Calculated properties

monoclinic Mg2SnHg3Se3Te3 in Cm by PET-MAD-S 1.6 (machine-learned potential) (remark: without LO-TO splitting) → highest-frequency Γ mode without LO–TO splitting 273 cm⁻¹
rhombohedral PbZn4Se3Te2 in R3m, on the lattice of CdZn4Se3Te2 by PBEsol (remark: without LO-TO splitting) → highest-frequency Γ mode without LO–TO splitting 237 cm⁻¹
shcherbinaite (V2O5), +3% biaxial strain in the (100) plane, other dimensions held by r²SCAN (remark: without LO-TO splitting) → highest-frequency Γ mode without LO–TO splitting 1057 cm⁻¹; vs experimental value: unstrained V2O5 (Pmmn): highest zone-centre phonon = 992 cm⁻¹ (Raman spectroscopy)
orthorhombic NaYSiO4 in Pnma by r²SCAN (remark: without LO-TO splitting) → highest-frequency Γ mode without LO–TO splitting 1035 cm⁻¹
zinc-blende Si0.5Ge0.5 by PET-OMAD-S (machine-learned potential) (remark: without LO-TO splitting) → highest-frequency Γ mode without LO–TO splitting 403 cm⁻¹; vs experimental value: Si0.5Ge0.5 (diamond-type random alloy, Fd-3m): highest zone-centre phonon = 490 cm⁻¹ (film, 300 K, Raman scattering)
orthorhombic Ga3AlAs2Sb2 in Pmm2 by HSE06 (remark: without LO-TO splitting) → highest-frequency Γ mode without LO–TO splitting 359 cm⁻¹
CsCl-type RhAl by HSE03 (remark: without LO-TO splitting) → highest-frequency Γ mode without LO–TO splitting 283 cm⁻¹
Mn2RhIn in F-43m by PBEsol (remark: not the ground state; without LO-TO splitting) → highest-frequency Γ mode without LO–TO splitting 234 cm⁻¹
trigonal Mo2Pt2Se7Te in P3m1 by GFN1-xTB (tight binding) (remark: without LO-TO splitting) → highest-frequency Γ mode without LO–TO splitting 231 cm⁻¹
Sc4PtNi2Sn in R-3m by HSEsol (remark: without LO-TO splitting) → highest-frequency Γ mode without LO–TO splitting 262 cm⁻¹
tetragonal KLiAgVTe4 in I-4, on the lattice of KNaLiVTe4 by r²SCAN (remark: without LO-TO splitting) → highest-frequency Γ mode without LO–TO splitting 289 cm⁻¹
orthorhombic Ba2Co3S5 in Cmmm by MACE-MPA-0 (machine-learned potential) (remark: not the ground state; doubtful: it relaxed to a cell whose proportions differ from the given one's by over 8%; without LO-TO splitting) → highest-frequency Γ mode without LO–TO splitting 348 cm⁻¹
tetragonal LiCdPTe4 in I-4 by optB88-vdW (remark: without LO-TO splitting) → highest-frequency Γ mode without LO–TO splitting 333 cm⁻¹
tetragonal Cs2PbCl3I in I4mm by PBEsol (remark: without LO-TO splitting) → highest-frequency Γ mode without LO–TO splitting 173 cm⁻¹
RbMg4Sb3 in R-3m by PET-MAD-S 1.6+D3(BJ) (machine-learned potential) (remark: without LO-TO splitting) → highest-frequency Γ mode without LO–TO splitting 315 cm⁻¹
trigonal Bi4GeTe6S in P-3m1 by r2SCAN+rVV10 (remark: without LO-TO splitting) → highest-frequency Γ mode without LO–TO splitting 214 cm⁻¹
wurtzite GaAs by HISS (remark: without LO-TO splitting) → highest-frequency Γ mode without LO–TO splitting 279 cm⁻¹; vs experimental value: GaAs (P63mc): highest zone-centre phonon = 267 cm⁻¹ (nanostructure, Raman scattering at room temperature)
hexagonal La3Zn4Si2 in P-62m by HSE06 (remark: without LO-TO splitting) → highest-frequency Γ mode without LO–TO splitting 284 cm⁻¹
tetragonal BaAgGa3 in I4mm, +2.4% biaxial strain in the (001) plane by MACE-MPA-0 (machine-learned potential) (remark: without LO-TO splitting) → highest-frequency Γ mode without LO–TO splitting 140 cm⁻¹
Na2MgSiSe4 in I-42m by HSE06 (remark: without LO-TO splitting) → highest-frequency Γ mode without LO–TO splitting 429 cm⁻¹
rhombohedral Ga3Al2N4P in R3m by PET-OMAD-S (machine-learned potential) (remark: without LO-TO splitting) → highest-frequency Γ mode without LO–TO splitting 740 cm⁻¹
tetragonal LaCr4Al8 in I4/mmm by r²SCAN (remark: without LO-TO splitting) → highest-frequency Γ mode without LO–TO splitting 368 cm⁻¹
tetragonal Y3Au2In in P4/mmm, -2% biaxial strain in the (100) plane by PET-OMat-S (machine-learned potential) (remark: without LO-TO splitting) → highest-frequency Γ mode without LO–TO splitting 166 cm⁻¹
BaSrNi2Si2 in P4mm by MACE-MPA-0 (machine-learned potential) (remark: without LO-TO splitting) → highest-frequency Γ mode without LO–TO splitting 295 cm⁻¹